Simulation summary

[r2SCAN] orthorhombic Hf3Nb3Pt2 (space group Pmm2, No. 25), -4.5% [010] uniaxial strain: volume per atom = 17.8 Å3/atom
[r2SCAN] V3Mo (space group Cmcm), (001) surface, 8.6 Å film: surface energy σ = 2.70 J/m²
[PBEsol] trigonal InGaAlN3 (space group P3m1, No. 156): lowest q = 0 optical phonon frequency ν_opt (minus sign if imaginary) = 91.98 cm-1
[MS2] hexagonal Y5Sn3 (space group P6_3/mcm, No. 193): volume per atom = 29.4 Å3/atom; vs measured: volume = 28.03 Å³/atom (diffraction)
[r2SCAN] MgZn3S4 (space group P-43m): Fröhlich effective mass for holes = 0.92 m_0, electron Fröhlich mass = 0.22 m_0
[r2SCAN] hexagonal Ta2NiZn3 (space group P6_3/mmc, No. 194): magnetization M = 0.21 μB per atom
[r2SCAN+U, scaled to measurement] CaCdBe(SO4)F4 (space group I-4m2): r2SCAN+U-derived photon energy of Mn(II) emission = 2.65 eV
[PBEsol] cubic CsPbBr3 (space group Pm-3m, No. 221): conduction-band effective mass = 0.19 m_0
[PBEsol] orthorhombic KNbO3 (space group Amm2, No. 38), (001)-plane biaxial strain: +2.4%, cell clamped out of plane: lowest q = 0 optical phonon frequency ν_opt (minus sign if imaginary) = -214.5 cm-1, mean electronic dielectric constant ε∞ = 5.394, directionally averaged long-wavelength refractive index = 2.322; vs measured: unstrained KNbO3 (Amm2): electronic permittivity = 4.5 (single crystal, at 1060 nm, square of refractive index at 1.06 um), refractive index = 2.23
[r2SCAN+rVV10] trigonal InSiSe3 (space group P-31m, No. 162): formation energy from the elements = -0.62 eV atom⁻¹
[r2SCAN] AlP(110)/PtSi interface: interfacial energy per unit area (γ_int) = 0.786 J/m²
[r2SCAN] orthorhombic RuTe2: frequency of the strongest IR mode = 235 cm-1, band strength A of the most intense IR absorption = 357 km/mol, total IR intensity = 1113 km/mol, ωLO,max = 267 cm-1
[r2SCAN] TiSnSb (space group Fddd): volume per atom = 21.8 Å3/atom; vs measured: volume = 21.56 Å³/atom (diffraction)
[r2SCAN] orthorhombic BaY2O4 (space group Cmcm, No. 63): root-mean-square displacement of Ba along one axis at 298 K = 0.083 Å, root-mean-square displacement of Y along one axis at 298 K = 0.071 Å, root-mean-square displacement of O along one axis at 298 K = 0.084 Å
[SevenNet-l3i5 (machine-learned potential)] rhombohedral CdGeBr6 (space group R-3, No. 148): volume per atom = 29.7 Å3/atom
[r2SCAN+rVV10] triclinic CaPO3F·2H2O (space group P-1, No. 2): average on-site harmonic force constant for calcium = 143 N/m, average on-site harmonic force constant for hydrogen = 262 N/m, average on-site harmonic force constant for phosphorus = 1065 N/m, average on-site harmonic force constant for oxygen = 437 N/m, average on-site harmonic force constant for fluorine = 200 N/m
[r2SCAN] tetragonal Mn2Fe2NiIrAl2 (space group P-4m2, No. 115): average QTAIM charge of Mn = 0.54 e, average QTAIM charge of Fe = -0.49 e, average QTAIM charge of Ni = -1.35 e, average QTAIM charge of Ir = -2.42 e, average QTAIM charge of Al = 1.84 e
[Boltzmann equation in r2SCAN] monoclinic Si13As9 (space group P2/m, No. 10), temperature: 300: mean phonon Γ/ω (r2SCAN, 300 K) = 0.3 %, r2SCAN BTE coherent share of κ_lat at 300 K = 0.78 %
[r2SCAN+rVV10] monoclinic K3PrHo2Te6 (space group C2/m, No. 12) (remark: 4f levels left out): E above hull = 4 meV/atom, density = 5.28 g/cm3, formation enthalpy with spin-orbit coupling = -1.639 eV atom⁻¹
[r2SCAN] MnNi5Sb (space group P4/mmm): average QTAIM charge of Mn = 0.70 e, average QTAIM charge of Ni = -0.18 e, average QTAIM charge of Sb = 0.22 e
[r2SCAN] Li4Y3InF16 (space group P-4): formation energy from the elements = -3.78 eV atom⁻¹
[r2SCAN] tetragonal MnFe7 (space group I4/mmm, No. 139): absorption cross section per unit volume of a small sphere in water from 400 to 700 nm = 16 μm²/μm³, absorption cross section per unit volume of a small sphere in water from 700 to 1350 nm = 7.4 μm²/μm³
[r2SCAN+rVV10] rhombohedral Tl3Bi3ZrSe8 (space group R-3m, No. 166): volume per atom = 30.3 Å3/atom
[PBEsol] α-quartz GeO2 (remark: doubtful): mean linear thermal expansivity at 300 K = 9.068 10⁻⁶/K, linear thermal expansion coefficient parallel to the c axis at 300 K = 1.776 10⁻⁶/K; vs measured: GeO2 (amorphous): linear thermal expansion coefficient = 6 10⁻⁶/K (glass); GeO2 (tetragonal, P42/mnm): linear thermal expansion coefficient = 1.61 10⁻⁶/K (along c, 300 K)
[PBEsol] triclinic Sn3GeRuP4 (space group P1, No. 1): volume per atom = 20.7 Å3/atom
[SevenNet-l3i5 (machine-learned potential)] orthorhombic La4WSe2S (space group Fmmm, No. 69): lowest q = 0 optical phonon frequency ν_opt (minus sign if imaginary) = -27.99 cm-1
[r2SCAN+rVV10] rhombohedral CsNdTe2 (space group R-3m, No. 166), T = 300 K: frequency at 50% cumulative lattice thermal conductivity for 100 nm grains = 43 cm-1, frequency at 90% cumulative lattice thermal conductivity for 100 nm grains = 104 cm-1
[r2SCAN] monoclinic Cs2PmTbO4 (space group P2/m, No. 10): hole effective mass along c = 1.8 m_0, effective mass of holes normal to the (100) plane = 2.4 m_0, hole effective mass along the b axis = 2.9 m_0
[r2SCAN] monoclinic AcRh(AsO4)2 (space group C2/m, No. 12): volume per atom = 13.8 Å3/atom
[BEEF-vdW] monoclinic HfTa5C5 (space group C2/m, No. 12), compare: mixture: E_f (BEEF-vdW) = -0.645 eV atom⁻¹, formation energy uncertainty from the BEEF-vdW ensemble = 0.178 eV atom⁻¹, spread in the energy relative to the mixture of competing phases = 3 meV/atom, share of ensemble functionals that energetically favor it over the mixture of competing phases = 0.00 %
[r2SCAN+rVV10] RaSmCdPSe2 (space group Cmcm) (remark: 4f moments left out): magnetization M = 0.00 μB per atom
[r2SCAN] hexagonal UCuSn (space group P6_3/mmc, No. 194): electric field gradient (EFG) Vzz at copper nuclei = 3.04 ×10²¹ V/m², (Vxx − Vyy)/Vzz at the Cu site = 0.04, Cu NQCC (absolute value) = 16.2 MHz, highest ν_NQR(Cu) = 8.09 MHz, electric field gradient (EFG) Vzz at tin nuclei = -1.50 ×10²¹ V/m², (Vxx − Vyy)/Vzz at the Sn site = 0.17